Simulation summary

Crystal & Space group & System & Theory & Remark & Result & lab value \\
\hline
HgPt₃ & P4/mmm & - & GGA-PBEsol & - & density 20.30 g/cm³; DOS at EF 1.27 per eV per atom & - \\
SbI₃ & C2/m & - & r²SCAN & - & high-frequency dielectric constant ε∞ (r2SCAN) 6.55 & SbI3 (R-3): electronic permittivity = 5.3 (in the basal plane) \\
Zr₂SrBaO₆ & Fm3̄m & +1.6% (111) biaxial strain & HSE06@PBE & - & computed band gap 4.92 eV & - \\
Pt₂FeMn & Pmmm & transition: Néel & PBE force theorem, mean field & - & MFA Néel temperature from force-theorem Jij 1155 K & - \\
anti-CdI2-type Ag₂O & - & - & PET-OMAD-S (machine-learned potential) & without LO-TO splitting & highest phonon wavenumber at q = 0 (without LO–TO splitting) 304 cm-1 & Ag2O (Pn-3m): highest zone-centre phonon = 540 cm⁻¹ (powder, 300 K, far-infrared absorption) \\
Ni₃Cr₂B₄ & Immm & - & a learned potential, quasi-harmonic to first order, on a structure that the potential relaxed and DFT didn't & - & axial thermal expansivity (1/c)(dc/dT) at 300 K from an ML potential 6.8 10⁻⁶/K & - \\
Janus SnSSe & - & +2.4% (0001) biaxial strain & PBE+D3(BJ) & doubtful & static k value 20.9 & - \\
BiSbSe3 & R3m & sheet, 1 layer & PET-OMAD-S+D3(BJ) (machine-learned potential) & - & cleavage energy Ecl 0.67 J m-2 & - \\
Li₂MgO₂ & P3̄m1 & - & MACE-MPA-0+D3(BJ) (machine-learned potential) & - & isotropic shear modulus μ (Hill approximation) 83.97 GPa; isotropic Young's modulus in the Voigt–Reuss–Hill (VRH) scheme 202.9 GPa; elastic tensor component C11 236.7 GPa; elastic tensor component C12 73.66 GPa; elastic tensor component C13 58.82 GPa; elastic tensor component C33 194.0 GPa & - \\
Cu2GeS3 & Cmc21 & - & HSE & - & magnetic moment per atom 0.00 Bohr magnetons per atom & - \\
Ag₂ReCl₆ & R3̄ & freestanding sheet, 2-layer slab & rev-vdW-DF2 & - & cleavage energy Ecl 0.28 J m-2 & - \\
NiMnO2 & R-3m & - & r2SCAN+U & - & average volume per atom 10.0 Å³ per atom & - \\